Simulation summary

| Compound | Symmetry | Theory | Result | lab value |
|---|---|---|---|---|
| Ba2MgAsP | Cmc21 | r2SCAN and r2SCAN+rVV10 | refractive index for polarisation parallel to the a-axis 2.806; n_b 2.729; refractive index for polarisation parallel to the c-axis 2.829 | - |
| GeSbF5 | P1 | r2SCAN | refractive index n for polarisation along θ = 22° from z, φ = 177° from x 1.616; refractive index n for polarisation along θ = 72° from z, φ = −40° from x 1.702; refractive index n for polarisation along θ = 77° from z, φ = 54° from x 1.710 | - |
| Cd4Se3S | Pmn21 | r2SCAN | refractive index for polarisation parallel to the a-axis 2.467; n_b 2.465; refractive index for polarisation parallel to the c-axis 2.486 | CdSe0.75S0.25 (alloy, P63mc): refractive index = 2.38 (film, transmission) |